Rb2AuH5 (rubidium gold hydride) (space group I4mm, tetragonal) (+3.6% biaxial strain in the (001) plane) was studied in hybrid DFT (HSE06), where its V/N equals 21.1 Å^3/atom.
Within r²SCAN+U, Mn3O24P6W (space group R3, rhombohedral) is found to have a V/N of 12.2 Å^3/atom.
Within DFT (r2SCAN), AgHfTeO6 (space group C2/c) is found to have a V/N of 13.3 Å^3/atom.
Within DFT (r2SCAN), intermetallic Fe2Rh3Pt2Ni (space group Pmm2, orthorhombic) is found to have a V/N of 13.6 Å^3/atom.
Within r²SCAN+U, Na3Ba2NpO6 (sodium barium neptunium oxide) (space group C2/m, monoclinic) is found to have a V/N of 17.1 Å^3/atom.
Within DFT (r2SCAN), MnAu5Sb (space group P4/mmm) is found to have a V/N of 19.5 Å^3/atom.
Within DFT (PBEsol), SrScHf2N4 (strontium scandium hafnium nitride) (space group R-3m, rhombohedral) is found to have a V/N of 12.5 Å^3/atom.
Within DFT (r2SCAN), Rb2Cr2O7 (rubidium bichromate) (space group P-1, triclinic) is found to have a V/N of 17.8 Å^3/atom. Experiment gives Rb2Cr2O7 (P-1) a volume of 17.71 Å³/atom (293 K, diffraction).
Within DFT (PBEsol), K2MnI6 (space group Fm-3m) is found to have a V/N of 36.6 Å^3/atom.
Within DFT (PBEsol), WV2C2 (tungsten vanadium carbide) (space group R-3m, rhombohedral) is found to have a V/N of 10.5 Å^3/atom.
Within vdW-DF, δ-AuSn (space group P63/mmc) (-1.2% biaxial strain in the (0001) plane) is found to have a V/N of 25.8 Å^3/atom. Measurements on unstrained AuSn (P63/mmc) find a volume of 22.35 Å³/atom (diffraction).
KAg3TiS4 (potassium silver titanium sulfide) (space group P-43m, cubic) was studied in r²SCAN+rVV10, where its V/N equals 25.4 Å^3/atom.
Within optB88-vdW, theta-TaN (space group P-6m2) (+1.5% biaxial strain in the (10-10) plane) is found to have a V/N of 11.2 Å^3/atom. As measured, unstrained TaN (P-6m2) has a volume of 10.78 Å³/atom (diffraction).
Within DFT (r2SCAN), intermetallic Pd2CuIn (space group I4/mmm, tetragonal) is found to have a V/N of 15.2 Å^3/atom.
Within MACE-MPA-0 (machine-learned potential), In2CuMnS4 (indium copper manganese sulfide) (space group Amm2, orthorhombic) is found to have a V/N of 23.1 Å^3/atom.
Within DFT (r2SCAN), intermetallic CaPdZn (space group Pnma, orthorhombic) is found to have a V/N of 19.9 Å^3/atom.
intermetallic Ca2Cu2Ga (space group Immm, orthorhombic) was studied in DFT (r2SCAN), where its V/N equals 20.4 Å^3/atom.
Within DFT (PBEsol), B3 zinc monoxide is found to have a V/N of 11.8 Å^3/atom. In experiments on ZnO (P63mc), the volume is 11.90 Å³/atom (293 K, diffraction).
Within GFN1-xTB (tight binding), GeSi2 (space group Imma, orthorhombic) (-0.5% uniaxial strain along [010]) is found to have a V/N of 22.6 Å^3/atom.
Within MACE-MPA-0 (machine-learned potential), FeSi-type cobalt monosilicide (-3% biaxial strain in the (110) plane) is found to have a V/N of 10.4 Å^3/atom.
Within DFT (r2SCAN), intermetallic Ti3PdPt2In3 (space group P-6, hexagonal) is found to have a V/N of 17.6 Å^3/atom.
Ge3S2Se2Sn2Te (space group Cm, monoclinic) was studied in DFT (PBEsol), where its V/N equals 23.8 Å^3/atom.
intermetallic TiTaFeNi (space group F-43m, cubic) was studied in MACE-MPA-0 (machine-learned potential), where its V/N equals 13.9 Å^3/atom.
Within DFT (r2SCAN), Al3InTe4 (aluminum indium telluride) (space group I-42m, tetragonal) is found to have a V/N of 29.8 Å^3/atom.